DFT results

Experiment gives InSb (F-43m) a C44 of 30.2 GPa (cubic, single crystal, 298 K). With PBE+D3, we obtain for zinc-blende indium monoantimonide an elastic constant C33 of 58.7 GPa, an elastic constant C44 of 26.6 GPa and an elastic constant C66 of 26.6 GPa.
Calculations on C12H16Cl2CuN4O2 in P-1 with r²SCAN+rVV10 yield an energy above hull of 253 meV/atom, a cohesive energy of 4.58 eV/atom and a density of 1.79 g/cm³.
Calculations on In2Ni9V in P4/mmm with r2SCAN yield a net magnetic moment of 0.1 μB per atom.
Calculations on Mn2MgSe4 in Fd-3m with r2SCAN yield a log moment slope with log volume of 0.46 and a hydrostatic bulk modulus of 61.4 GPa.
Calculations on MgSr2As2 in Cmc21 (600 K) with r²SCAN+rVV10 yield a median free path (heat carriers) of 15 nm, a median speed (heat carriers) of 2.2 km/s and a median lifetime (heat carriers) of 5.6 ps.
With r2SCAN, we obtain for TlSe-type InGaTe2 in I4/mcm (at 2 GPa) a change in volume of -6.969 %.
Calculations on Ga7P4As3 in R3m with MACE-MPA-0 (machine-learned potential) yield a formation energy of -0.4 eV per atom.
Calculations on Ga3PTe3 in Cm with HSE06+SOC yield a undoped conductivity over relaxation time (best conducting, 300 K) of 0.0010 ×10¹⁸ per Ω m s, a undoped conductivity over relaxation time (best conducting, 600 K) of 0.13 ×10¹⁸ per Ω m s, a undoped conductivity over relaxation time (best conducting, 900 K) of 0.95 ×10¹⁸ per Ω m s, a undoped conductivity over relaxation time (second, 300 K) of 0.00071 ×10¹⁸ per Ω m s, a undoped conductivity over relaxation time (second, 600 K) of 0.096 ×10¹⁸ per Ω m s and a undoped conductivity over relaxation time (second, 900 K) of 0.69 ×10¹⁸ per Ω m s.
Experiment gives Ti2CeO6 (C2/c) a volume of 12.28 Å³/atom (diffraction). With PBE0, we obtain for brannerite Ti2CeO6 a volume of 12 Å³ per atom.
Calculations on MnZn4S5 in Cm with r2SCAN yield a hole mass (at 19° from c) of 2.1 m_e, a hole mass (at 19° from the normal to the bc plane) of 2.4 m_e and a hole mass (along b) of 7.1 m_e.
With r2SCAN, we obtain for Li2Mg3PuO6 in C2/m an energy above hull of 62 meV/atom, a cohesive energy of 5.20 eV/atom, a density of 5.75 g/cm³ and a formation energy with spin-orbit coupling of -2.830 eV/atom.
Calculations on Cu4Au in I4/m with r²SCAN+SOC (remark: doubtful: it includes the strain energy of another functional's geometry) yield a formation energy of 0.0 eV per atom.
Calculations on CdHgMgO3 in Cc with HSE12 yield a calculated band gap of 1.9 eV.
Calculations on tricopper silicide in Fm-3m with r2SCAN yield a permittivity at 633 nm (ε1) of 7.3 and a permittivity at 633 nm (ε2) of 11.
Calculations on beta-molybdenum digermanide (-0.8% axial strain in the [001] direction) with HSE06 (remark: without LO-TO splitting) yield a highest zone-center phonon frequency of 285 cm⁻¹.
With LDA, we obtain for stannite ZnCu2SiTe4 ((100) in-plane biaxial strain of +2.4%) an energy relative to the unstrained cell of 6.491 meV/atom and a mean in-plane stress, positive in tension of 1.633 GPa.